{"compound": "aluminum metaphosphate (AlP3O9)", "space_group": "P-3c1", "method": "r2SCAN shifted to the HSE06 gap", "refractive index in the long-wavelength limit": 1.55, "ion-clamped dielectric constant": 2.40, "index of refraction at 589 nm": 1.56, "optical birefringence (λ → ∞)": 0.024, "birefringence at 589 nm": 0.025, "Abbe no.": 91, "experiment": "AlP3O9 (I-43d): refractive index 1.545 (powder, at 589 nm, grain immersion)"}
{"compound": "Cr2NiO6", "space_group": "P-1", "method": "r2SCAN+U shifted to the HSE06 gap", "refractive index in the long-wavelength limit": 2.38, "ion-clamped dielectric constant": 5.65, "index of refraction at 589 nm": 2.56, "optical birefringence (λ → ∞)": 0.113, "birefringence at 589 nm": 0.090, "threshold energy for direct absorption of 1 per micrometer [eV]": 2.61}
{"compound": "TiZrBa2O6", "space_group": "Fm-3m", "method": "r2SCAN shifted to the HSE06 gap", "refractive index in the long-wavelength limit": 2.15, "ion-clamped dielectric constant": 4.64, "index of refraction at 589 nm": 2.22, "Abbe no.": 25, "threshold energy for direct absorption of 1 per micrometer [eV]": 4.08, "computed optical absorption onset relative to E_g [eV]": 0.21}
{"compound": "cyclooctasulfur monoxide (S8O)", "space_group": "Pca2_1", "method": "r2SCAN+rVV10 shifted to the HSE06 gap", "refractive index in the long-wavelength limit": 2.30, "ion-clamped dielectric constant": 5.27, "index of refraction at 589 nm": 2.43, "optical birefringence (λ → ∞)": 0.314, "birefringence at 589 nm": 0.399, "Abbe no.": 12}